{"formula": "niobium gallium carbide MAX phase", "case": "+0.5% uniaxial strain along [0001]", "xc": "DFT (r2SCAN)", "average strain perpendicular to the loading direction [%]": -0.172}
{"formula": "LiO8(02-21) slab", "sg": "R-3m", "case": "top layer Li, then 4 O and, on the other side, top layer 4 O, then 4 O", "xc": "DFT (r2SCAN)", "surface energy averaged over both terminations [J m⁻²]": 0.26, "half the trace of the mean surface stress tensor (tensile positive) [N/m]": -0.1}
{"formula": "ordered BaZn2Sn0.5Si1.5", "sg": "P-4m2", "xc": "DFT (r2SCAN)", "E_form [eV atom⁻¹]": -0.34}
{"formula": "NiCo2SiO4", "sg": "Cm", "xc": "r2SCAN+U", "average phonon frequency of the Ni atoms [cm-1]": 171, "average phonon frequency of the Co atoms [cm-1]": 176, "average phonon frequency of the Si atoms [cm-1]": 564, "average phonon frequency of the O atoms [cm-1]": 486}
{"formula": "NiLaO3", "sg": "P4/mbm", "xc": "r2SCAN+U", "shear elastic modulus [GPa]": 95.8, "Young's modulus (Y) [GPa]": 244, "negative ratio of transverse to axial strain": 0.27, "calculated density [g cm⁻³]": 7.20, "bulk modulus [GPa]": 179, "A^U": 0.02, "experimental value": "NiLaO3 (R-3c): bulk modulus = 188 GPa (powder, room-temperature measurement); NiLaO3 (rhombohedral, R-3c): density = 7.219 g/cm³"}
{"formula": "InAuTe4", "sg": "C2/m", "xc": "MS-B86bl", "near-Fermi-level density of states (DOS, window half-width ≈ 0.2 eV) [states/eV per atom]": 0.453}
{"formula": "NaOsAsO6", "sg": "C2", "xc": "DFT (r2SCAN)", "electron occupation of the 2p subshell per oxygen atom": 4.8, "DOS-weighted average of E − E_VBM over occupied O 2p states [eV]": -3.77}
{"formula": "Ni6BaKCs4O12", "sg": "P-1", "xc": "r2SCAN+U", "net magnetization [μB per atom]": 0.00}
{"formula": "TiPt6Ga", "sg": "P4/mmm", "case": "neutral Ga-on-Pt antisite (next to 2 Ga, 8 Pt and 2 Ti), 32-atom cell, from the pure elements", "xc": "vdW-DF3-opt1", "remark": "doubtful: it includes the strain energy of another functional's geometry", "defect formation energy [eV]": -0.27}
{"formula": "RuMn3Ta2", "sg": "P6_3/mmc", "xc": "DFT (r2SCAN)", "mean Bader effective charge Q_B of Ta [e]": 0.83, "mean Bader effective charge Q_B of Mn [e]": -0.09, "mean Bader effective charge Q_B of Ru [e]": -1.40}
{"formula": "C12H12CdI2N6(001) slab", "sg": "P-1", "case": "top layer I, then Cd, from the bulk band edges", "xc": "r2SCAN+rVV10", "conduction band minimum below the vacuum level [eV]": 5.09}
{"formula": "Ga2InCo", "sg": "Cmcm", "xc": "DFT (r2SCAN)", "Fermi-level density of states [per eV per atom]": 0.37}
{"formula": "amorphous Ge40Se60", "xc": "r2SCAN+rVV10", "remark": "a learned potential made the glass", "c_v (harmonic, 500 K) [J/g·K]": 0.320, "c_v (harmonic, 600 K) [J/g·K]": 0.322}
{"formula": "PbCuEr", "sg": "P6_3mc", "xc": "DFT (r2SCAN)", "unscreened free-electron (Drude) plasma energy [eV]": 2.14, "smallest principal value of unscreened ħω_p [eV]": 1.45, "position of the lowest plasmon resonance [eV]": 13.45, "solar absorptance at zero transmittance [%]": 49, "luminous transmittance T_lum for a 10 nm thin film [%]": 15, "energy width ΔE of the hyperbolic window [eV]": 0.00}
{"formula": "ErLi3I6", "sg": "C2", "xc": "hybrid DFT (HSE06)", "remark": "4f levels left out", "computed band gap [eV]": 4.20}
{"formula": "CrP4", "sg": "C2/c", "xc": "DFT (r2SCAN)", "NN P–P separation [angstrom]": 2.18, "nearest-neighbour Cr–P distance [angstrom]": 2.30}